Computed values

Formula	Symmetry	System	Functional	Remark	Calculated band-gap energy [eV]	experimental value
TiRhAl2	P3m1	-	GGA-PBEsol	-	0.0	-
CdZnSSe	P-6m2	-	HSE03	-	2.0	Cd0.5Zn0.5S0.5Se0.5 (wurtzite, P63mc): band gap 2.45 eV (film, 300 K, optical transmission)
BeSO4	I-4	-	HSE06@PBE	-	9.0	-
Bi2Te3	-	sheet	HSE06@PBE	-	1.4	-
LaNi₂P₂	I4/mmm, #139	-	AM05	-	0.0	band gap 0 eV (a metal, no gap)
Dy₂Rh₂CdBi₂	P4̄m2, #115	-	GGA-PBEsol	4f levels left out	0.0	-
pyrochlore cadmium pyrotantalate	-	(001)-plane biaxial strain: -1.5%	HSE06@PBE	-	3.6	unstrained Cd2Ta2O7 (Fd-3m): band gap 3.35 eV
Ta₂N₃F	C2/m, #12	start: r²SCAN	GW (G0W0@r²SCAN)	-	3.0	-